DFT results

| crystal | symmetry | system | method | result | experiment |
|---|---|---|---|---|---|
| tetragonal WP | I4₁md | - | PET-OMAD-S (machine-learned potential) | lowest q = 0 optical phonon frequency ν_opt (minus sign if imaginary) 113.3 cm⁻¹; isotropically averaged linear thermal expansion coefficient (TEC) at 300 K 5.449 ppm/°C; Grüneisen γ(300 K) 1.600; C_P(T = 300 K) 43.42 J/(mol K); entropy at 298.15 K 50.86 J/(mol K) | - |
| M-NdTaO₄ | - | - | r2SCAN, quasi-harmonic to first order, at constant pressure, with the electrons' part, if any | C_P (r²SCAN, T = 300 K) 116.4 J/(mol K) | heat capacity 121.4 J/(mol K) (powder, 298.15 K, adiabatic calorimetry) |
| tetragonal KCu₃O₄ | P4/mmm | temperature: 300 | PET-OMat, anharmonic (SCPH), at 300 K, on a structure that the potential relaxed and DFT didn't | mean atomic volume at 300 K by SCPH with a machine-learned force field (MLFF) 15.82 A^3/atom; SCPH vibrational entropy S_vib at 300 K (MLIP) 209.6 J/(mol K) | - |
| rock-salt CaS | Fm3̄m | at 4 GPa | GGA-PBEsol | isotropically averaged linear thermal expansion coefficient (TEC) at 300 K 10.24 ppm/°C; Grüneisen γ(300 K) 1.344; C_P(T = 300 K) 45.86 J/(mol K); entropy at 298.15 K 52.22 J/(mol K) | CaS (Fm-3m) at ambient pressure: heat capacity 47.4 J/(mol K) (300 K), standard entropy 13.5 cal/(mol K) (crystalline solid, 298.15 K, low-temperature calorimetry); CaS (rock salt, Fm-3m) at ambient pressure: linear thermal expansion coefficient 17 10⁻⁶/K (298 K) |
| monoclinic TcAl₄ | Cm | - | PET-MAD corrected by r2SCAN, by thermodynamic integration | enthalpy of fusion from a DFT-corrected potential 100.0 kJ/mol; solid-to-liquid volume change predicted by a DFT-corrected ML potential 6.0 %; melting temperature 1701 K | - |
| trigonal Al₂BSb₃ | P3m1 | - | PET-OMAD-S (machine-learned potential) | lowest q = 0 optical phonon frequency ν_opt (minus sign if imaginary) 43.85 cm⁻¹; isotropically averaged linear thermal expansion coefficient (TEC) at 300 K 4.115 ppm/°C; Grüneisen γ(300 K) 0.507; C_P(T = 300 K) 132.06 J/(mol K); entropy at 298.15 K 181.08 J/(mol K) | - |
| tetragonal SrCu₂Se₂ | I4/mmm | - | PET-OMAD-S (machine-learned potential) | lowest q = 0 optical phonon frequency ν_opt (minus sign if imaginary) 80.69 cm⁻¹; isotropically averaged linear thermal expansion coefficient (TEC) at 300 K 28.42 ppm/°C; linear thermal expansion coefficient perpendicular to the c axis at 300 K 23.35 ppm/°C; linear thermal expansion coefficient parallel to the c axis at 300 K 38.56 ppm/°C; Grüneisen γ(300 K) 2.606; C_P(T = 300 K) 129.30 J/(mol K) | - |
| monoclinic NiSi₂P₃ | Cc | - | PBEsol, quasi-harmonic to first order, at constant pressure, with the electrons' part, if any | isobaric heat capacity C_p at 300 K (PBEsol) 125.4 J/(mol K) | - |
| tetragonal Be₃As₂ | I4̄2d | - | r2SCAN, harmonic | r2SCAN first phonon gap ω_top/ω_bottom (no gap = 1) 1.34; zero-point energy (r2SCAN) 58.3 meV per atom; phonon entropy at 298 K calculated with r2SCAN 107.0 J/(mol K) | - |
| tetragonal NbSiSb | P4/nmm | element: Sb | PBEsol, harmonic, at constant volume | PBEsol harmonic phonon heat capacity C_V at 298 K 67.2 J/(mol K) | - |
| cubic Sc₄Ru₇Ge₆ | Im3̄m | - | PET-OMAD, quasi-harmonic to first order, at constant pressure, on a structure that the potential relaxed and DFT didn't | molar heat capacity C_p at 300 K using a machine-learning force field 403 J/(mol K) | - |
| rhombohedral Sc₂TiB₆ | R3̄m | - | PET-OMAD-S (machine-learned potential) | isotropically averaged linear thermal expansion coefficient (TEC) at 300 K 5.636 ppm/°C; Grüneisen γ(300 K) 1.192; C_P(T = 300 K) 142.56 J/(mol K); entropy at 298.15 K 95.67 J/(mol K) | - |
| cubic Zn₄SeS₃ | P4̄3m | - | GGA-PBEsol | isotropically averaged linear thermal expansion coefficient (TEC) at 300 K 6.826 ppm/°C; Grüneisen γ(300 K) 0.814; C_P(T = 300 K) 183.36 J/(mol K); entropy at 298.15 K 248.48 J/(mol K) | - |
| hexagonal Pd₃Tl₇ | P6₃mc | - | a learned potential, quasi-harmonic to first order, at constant pressure, on a structure that the potential relaxed and DFT didn't | molar heat capacity C_p at 300 K using a machine-learning force field 261 J/(mol K) | - |
| KSnAs | P63mc | - | PET-OMAD-S (machine-learned potential) | lowest q = 0 optical phonon frequency ν_opt (minus sign if imaginary) 36.47 cm⁻¹; isotropically averaged linear thermal expansion coefficient (TEC) at 300 K 14.33 ppm/°C; linear thermal expansion coefficient perpendicular to the c axis at 300 K 5.335 ppm/°C; linear thermal expansion coefficient parallel to the c axis at 300 K 32.33 ppm/°C; Grüneisen γ(300 K) 0.866; C_P(T = 300 K) 73.38 J/(mol K) | - |
| YNiIr3Pt | P-6m2 | element: Y | a learned potential, harmonic, on a structure that the potential relaxed and DFT didn't | upper edge divided by lower edge of the lowest-frequency gap in the phonon spectrum computed with a machine-learning force field (1 without a gap) 1; zero-point energy from a machine-learned potential 25.8 meV per atom; vibrational contribution to the entropy at T = 298 K (ML potential) 232.2 J/(mol K); average vibrational frequency of Y from a machine-learning potential 118 cm⁻¹; one-dimensional root-mean-square displacement of yttrium at 298 K (MLIP) 0.098 Å | - |
| alpha-Ca | - | - | GGA-PBEsol | isotropically averaged linear thermal expansion coefficient (TEC) at 300 K 20.28 ppm/°C; Grüneisen γ(300 K) 1.066; C_P(T = 300 K) 25.61 J/(mol K); entropy at 298.15 K 42.18 J/(mol K) | linear thermal expansion coefficient 22.14 10⁻⁶/K (α, 273 to 293 K), Grüneisen parameter 1.1 (298 K, approximate), heat capacity 25.2 J/(mol K) (273 to 373 K, mean over range), standard entropy 9.9 cal/(mol K) (α, 298 K) |
| rhombohedral ScAl(BO₃)₂ | R3̄ | - | PET-MAD, quasi-harmonic to first order, at constant pressure (on a structure that the potential relaxed and DFT didn't) | molar heat capacity C_p at 300 K using a machine-learning force field 151 J/(mol K) | - |
| scheelite-type ScVO₄ | - | - | r2SCAN, harmonic | r2SCAN first phonon gap ω_top/ω_bottom (no gap = 1) 1.3; zero-point energy (r2SCAN) 74.8 meV per atom; phonon entropy at 298 K calculated with r2SCAN 100.8 J/(mol K) | - |
| Hf4CN3 | Pm-3m | - | GGA-PBEsol | isotropically averaged linear thermal expansion coefficient (TEC) at 300 K 5.785 ppm/°C; Grüneisen γ(300 K) 1.761; C_P(T = 300 K) 157.36 J/(mol K); entropy at 298.15 K 167.36 J/(mol K) | - |
| hexagonal NaLaS₂ | P6₃mc | - | PBEsol, harmonic | PBEsol first phonon gap edge ratio (upper/lower, 1 if gapless) 1.11; ZPE (PBEsol) 29.3 meV per atom; PBEsol vibrational entropy S_vib at 298 K 140.0 J/(mol K) | - |
| orthorhombic SrLaO₂I | Cmcm | temperature: 300 | self-consistent phonons (a learned potential corrected by r2SCAN, on DFT's structure as the potential relaxed it when warm) | vibrational contribution to the free energy at 300 K by SCPH with an interatomic potential corrected to the r2SCAN level -17.6 meV per atom; SCPH vibrational entropy S_vib at 300 K (r2SCAN-corrected potential) 168.0 J/(mol K); dynamical stabilization temperature (SCPH, r2SCAN-corrected potential) 0.0 K | - |
| CaCu3Ru4O12 | Im-3 | double counting: following, kelvin: 600 | PBEsol+DMFT at 600 K, paramagnetic | DMFT bandgap E_g in the PM phase 0.0 eV; mass renormalisation factor within DMFT 5.1; DMFT Sommerfeld coefficient C_el/T per formula unit 319.7 mJ/(mol K²); largest long-lived local moment along one axis in paramagnetic DMFT 2.2 Bohr magnetons; largest instantaneous local magnetic moment along one axis from DMFT 2.56 Bohr magnetons | CaCu3Ru4O12 (Im-3): Sommerfeld coefficient 92 mJ/(mol K²) (above 2 K, from the low-temperature heat capacity, on a polycrystal) |
| rhombohedral ZrHfN₂ | R3̄m | - | GGA-PBEsol | entropy at 298.15 K 81.88 J/(mol K) | - |